Calculated properties

monoclinic Ni3Se2S4 (No. 14) by r2SCAN → total magnetic moment per atom 0.00 μ_B/atom
gamma-NH4I by r2SCAN+D4 → density 2.96 g/cm3, signed distance to the hull of all other phases (positive above) -92 meV/atom; vs measured: NH4I (cubic, Fm-3m): density = 2.51 g/cm³ (294 K)
rhombohedral PTeI (No. 160) by HSE06+D3 (remark: without LO-TO splitting) → highest phonon wavenumber at q = 0 (without LO–TO splitting) 340 cm⁻¹
BaSrH4 (P4/mmm) by PBEsol (remark: doubtful) → static dielectric constant κ 10.4
Rb4Cr3O11 (Cm) by r2SCAN → V/N 17.6 Å3/atom
GeBi2SeTe3, sheet, two monolayers in the same orientation, selenium above tellurium by LDA (remark: doubtful: it includes the strain energy of another functional's geometry) → bilayer binding energy 0.115 J m⁻²
Ca3Bi2 (P-3m1) by PET-OMAD-S (machine-learned potential) → elastic stiffness coefficient c44 20.89 GPa, Poisson's ratio (Hill) 0.317, polycrystalline longitudinal sound velocity 3.059 km/s, transverse elastic wave velocity in the polycrystal 1.585 km/s, Debye temperature from elastic constants 163.4 K
cubic Sr2Si by PBEsol → V/N 35.8 Å3/atom; vs measured: Sr2Si (Pnma): volume = 33.35 Å³/atom (diffraction)
rhombohedral SnCaN2 (No. 166) by AM05 → calculated lowest direct bandgap 0.972 eV
rhombohedral Zn4NaAs3 (No. 166) by r2SCAN → shear modulus 30 GPa, Young modulus 74 GPa
orthorhombic Al2NiTi (No. 26), biaxially strained by +2% in the (100) plane by r2SCAN → calculated band gap 0.00 eV
cubic IrMo6Si (No. 200) by PBE → shear modulus 132 GPa, Young modulus 339 GPa
cubic AlAg (No. 198), compare: mixture by PBEsol → V0 (PBEsol) 16.36 Å3/atom, PBEsol formation energy -0.057 eV atom⁻¹; vs measured: AlAg (R-3m): volume = 17.18 Å³/atom (diffraction)
monoclinic Co5Li4O10 (No. 12) by r2SCAN → density 5.01 g/cm3, signed distance to the hull of all other phases (positive above) 10 meV/atom, atomization energy per atom 4.73 eV atom⁻¹, density of states at the Fermi energy 0.24 per eV per atom
rhombohedral Pt3Te2 (No. 166) by r2SCAN, from the Fermi surface → mean plasma energy ħω_p 5.65 eV
SnZnO2, sheet by PBE → calculated lowest direct bandgap 3.303 eV